Computed values

Ge₃Si₂C (No. 156), -1% isotropic strain within the (10-10) plane / SG4 / atomic volume 17.7 Å³ per atom
ScCuOS (R-3m) / SevenNet-0 (machine-learned potential) / atomic volume 13.9 Å³ per atom
PtRhB₂ (No. 119), at p = 1.5 GPa / PET-MAD-S 1.6 (machine-learned potential) / atomic volume 13.2 Å³ per atom
BiZnPTe (R-3m), -0.5% biaxial strain in the (0001) plane / PET-OMat-S+D3(BJ) (machine-learned potential) / atomic volume 24.9 Å³ per atom
MgZn4SSe4 (I-4m2), +2% uniaxial strain along [001] / optB88-vdW / atomic volume 23.5 Å³ per atom
BiAm₃O₃ (No. 12) / DFT (r2SCAN) / atomic volume 20.7 Å³ per atom
CsRb₃Pd₂H₈ (No. 81), at p = 4 GPa / DFT (LDA) / atomic volume 16.7 Å³ per atom
KTlGeSeS₂ (No. 2) / r²SCAN+rVV10 / atomic volume 28.2 Å³ per atom
TmWO₃(PO₄) (No. 4) / r²SCAN+rVV10 / atomic volume 12.6 Å³ per atom
Zr₂Ti₃Ir (No. 166) / DFT (r2SCAN) / atomic volume 18.3 Å³ per atom
Ca₆Au₅As (No. 71) / DFT (r2SCAN) / atomic volume 23.5 Å³ per atom
Cu2AsF (P4122) / r²SCAN+rVV10 / atomic volume 22.2 Å³ per atom
Ti₃Pt₄Bi₂Sb₂ (No. 121) / DFT (r2SCAN) / atomic volume 22.1 Å³ per atom
ZrGa2-type TiAl₂, -3% isotropic strain within the (100) plane / r²SCAN+D3(BJ)-ATM / atomic volume 14.9 Å³ per atom [experiment: unstrained TiAl2 (Cmmm): volume 16.09 Å³/atom (diffraction)]
Ta5Fe (P4/mmm), -1.2% biaxial strain in the (100) plane / EAM (force field) / atomic volume 16.5 Å³ per atom
AuSn₄Se₂S (No. 10) / r²SCAN+rVV10 / atomic volume 24.4 Å³ per atom